Simulation summary

hydrated lime (Ca(OH)₂) (P3̄m1, trigonal) | GW (G0W0 from r2SCAN) | calculated direct band gap: 7.63 eV | Z(VBM): 0.79 | quasi-particle pole strength at the conduction band bottom: 0.87
titanium(IV) oxysulfate (TiO(SO₄)) (Pnma, orthorhombic) | DFT-r2SCAN | S–O nearest-neighbor distance: 1.46 Å | Ti–O nearest-neighbor distance: 1.78 Å
Mo1 Se1 Te1 (Pnnm, orthorhombic), 2D form, 2 layers | HSEsol | surface electron affinity: 3.8 eV
rubidium tetrafluoroaluminate (RbAlF₄) (P4/mbm, tetragonal) | r2SCAN+rVV10 | E_f: -3.7 eV atom⁻¹
Ga1 Hf1 Si1 (Imma, orthorhombic) | DFT-HSE06 | mean atomic volume: 16 Å3/atom
Bi2 Na2 O12 Ti3 Zr1 (P4, tetragonal) | DFT-r2SCAN | magnetic moment: 0.0 Bohr magnetons per atom
NaMnO4 (P21/c), neutral Na vacancy, 24-atom cell, from the pure elements | DFT-r2SCAN | defect formation enthalpy ΔHf: 5.9 eV
zinc-blende gallium(III) nitride (F4̄3m, cubic), Ga antisite on the N site (GaN) | r2SCAN with HSE06 band edges (remark: further charges may be stable) | unpaired electron count at charge +4: 0.00 | unpaired electron count at charge +1: 1 | unpaired electron count at charge -1: 1
Au4 Ca2 Ga3 Ge1 (P4̄m2, tetragonal) | DFT-r2SCAN | partial DOS of Ca 3d states at EF per eV and Ca atom: 0.35 | partial DOS of Au 5d states at EF per eV and Au atom: 0.11 | partial DOS of Ga 4s states at EF per eV and Ga atom: 0.072 | partial DOS of Ga 4p states at EF per eV and Ga atom: 0.51 | partial DOS of Ge 4s states at EF per eV and Ge atom: 0.067 | partial DOS of Ge 4p states at EF per eV and Ge atom: 0.32
orthorhombic MgGeN2 (Pna21), Mg vacancy | r2SCAN with HSE06 band edges | PL band width W(300 K) for electron capture by the -1 state: 0.52 eV
Mg1 Si1 Zr2 (P4/mmm, tetragonal) | DFT-PBEsol | product of resistivity and electron mean free path, averaged over directions: 10.04 10⁻¹⁶ Ω m² | product of resistivity and electron mean free path in the ab plane: 9.708 10⁻¹⁶ Ω m² | out-of-plane (c-axis) ρλ product: 10.77 10⁻¹⁶ Ω m² | Poisson's ratio νH in the Hill approximation: 0.297 | polycrystalline longitudinal sound velocity: 5.673 km s⁻¹ | vt (polycrystal): 3.048 km s⁻¹
Fe2 Mn1 Pb3 (Cmmm, orthorhombic) | DFT-PBEsol | magnetic moment: 1.1 Bohr magnetons per atom
Mn3 Pd1 S6 (R3̄, rhombohedral) | DFT-r2SCAN | bulk elastic modulus: 58 GPa
Ce3Th4O14 (C2/m) | DFT-r2SCAN | E_f: -4.0 eV atom⁻¹
Ga1 Zn1 Zr1 (F4̄3m, cubic) | PET-OMat-S (machine-learned potential) | E_f: -0.2 eV atom⁻¹
F5 Nb2 (Im3̄m, cubic) | DFT-r2SCAN | electric field gradient (EFG) Vzz at niobium nuclei: -13.6 ×10²¹ V/m² | Nb-site field-gradient asymmetry parameter: 0.00 | Nb quadrupolar coupling constant CQ (absolute value): 105 MHz | highest nuclear quadrupole resonance frequency of niobium: 17.5 MHz
C1 Hf1 N1 Ti1 (P4mm, tetragonal) | DFT-PBEsol | calculated E_gap: 0.0 eV
Be2 Cd1 S4 Zn1 (Pc, monoclinic), on the lattice of Be2ZnCdSe4 | SevenNet-0 (machine-learned potential) | lowest optical phonon frequency at Γ (imaginary shown as negative): 65.57 cm-1
Co1 Cu1 Ni1 (P4/nmm, tetragonal) | DFT-r2SCAN | ε′(633 nm): -12 | optical dielectric constant (imaginary part, 633 nm): 21
Ba4 N1 P1 (P2/m, monoclinic) | r2SCAN+rVV10 | hull distance: 81 meV/atom | energy of cohesion: 3.64 eV atom⁻¹ | ρ: 3.92 g/cm3
amorphous Ge38As29Se33 | r2SCAN+rVV10 (remark: a learned potential made the glass; this method failed its lab check; its conductivities tend to be low) | Allen-Feldman thermal conductivity at 100 K: 0.174 W m-1 K-1 | Allen-Feldman thermal conductivity at 150 K: 0.187 W m-1 K-1 | Allen-Feldman thermal conductivity at 200 K: 0.193 W m-1 K-1 | Allen-Feldman thermal conductivity at 250 K: 0.196 W m-1 K-1 | Allen-Feldman thermal conductivity at 400 K: 0.199 W m-1 K-1 | Allen-Feldman thermal conductivity at 500 K: 0.200 W m-1 K-1
Bi12 O20 Sn1 (I23, cubic) | DFT-HSE06 | calculated direct band gap: 3.97 eV | calculated Eg^SOC: 3.22 eV | calculated min. direct gap (incl. SOC): 3.45 eV; vs observed: band gap = 2.86 eV (powder, 295 K, diffuse reflectance)
Cl9 Ge1 K3 Mn2 (P3̄m1, trigonal) | r2SCAN+U+rVV10 | n-type DOS effective mass: 0.64 m0 | effective density of states for electrons at T = 300 K: 1.3e+19 cm^-3 | energy difference from the first conduction band to the next with the same spin: 0.53 eV | hole effective mass mp*: 1.3 m0 | hole DOS mass mdh: 2.1 m0 | valence-band effective DOS at 300 K: 7.5e+19 cm^-3
Co1 Ga1 Ge1 (100) surface (P4/nmm, tetragonal), 7.8 Å film | DFT (LDA) | magnetic moment: 0.0 Bohr magnetons per atom
Pt2 Sc3 Zn1 (P3̄m1, trigonal) | DFT-r2SCAN | second-order elastic constant C11: 191 GPa | second-order elastic constant C12: 104 GPa | second-order elastic constant C13: 79.1 GPa | second-order elastic constant C33: 173 GPa | second-order elastic constant C44: 25.3 GPa | second-order elastic constant C14: 2.0 GPa
In in place of Si at the interface of NiSi2(111) on Si(111), type A, 1.95×10¹⁴ per cm² | DFT-HSE06 (remark: an idealized interface; the same calculation in r2SCAN failed its lab check) | energy change on moving the impurity from the main interface site to a substitutional site in the silicon interior: 0.98 eV | energy change on moving the impurity from the main interface site to a substitutional site in the third atomic layer of Si: 0.91 eV | relative energy E_rel at the silicon site in the 1st atomic plane of NiSi₂ (main interface site taken as zero): 0.00 eV | relative energy (Si site in bulk-like NiSi₂ vs. main interface site): -0.04 eV
C8H6O5Zn (Pca21) | r2SCAN+rVV10 | average volume of zinc atoms by Bader partitioning: 10.4 Å³ | average volume of hydrogen atoms by Bader partitioning: 4.7 Å³ | average volume of carbon atoms by Bader partitioning: 9.8 Å³ | average volume of oxygen atoms by Bader partitioning: 16.7 Å³
post-aragonite barium carbonate, Na atom occupying a Ba lattice site (NaBa) | r2SCAN with HSE06 band edges (remark: further charges may be stable) | ZPL position for electron capture by a center of charge 0: 5.27 eV | Franck-Condon shift dFC for capture of an electron by a center of charge 0: 1.36 eV | mean phonon energy ħω for electron capture at q = 0: 70 meV | classical electron capture barrier ΔEb (initial charge 0): 2.81 eV | vertical emission energy for radiative electron capture by the 0 state: 3.91 eV | PL band width W(300 K) for electron capture by the 0 state: 0.78 eV
BaHCl (P4/nmm), at 300 K | DFT-r2SCAN | median mean free path (MFP) of heat-conducting phonons: 16 nm | median group speed of heat-conducting phonon modes: 1.9 km s⁻¹ | median relaxation time of heat-carrying phonons: 9.2 ps
double perovskite Ba₂CaMoO₆ (111) surface, top layer half a layer of Ca, then Ba | DFT-r2SCAN | surface formation energy: 1.1 J m-2
Ge3 La2 Mg1 Ni4 (P4̄m2, tetragonal) | DFT-r2SCAN | 4s-projected electron count per Ge site in the occupied bands: 1.4 | occupied Ge 4s band center relative to the Fermi level: -8.89 eV | 4p-projected electron count per Ge site in the occupied bands: 3.2 | occupied Ge 4p band center relative to the Fermi level: -3.04 eV
Bi2 O1 S2 (P4/nmm, tetragonal) | MACE-MPA-0+D3(BJ) (machine-learned potential) | lowest optical phonon frequency at Γ (imaginary shown as negative): 26.38 cm-1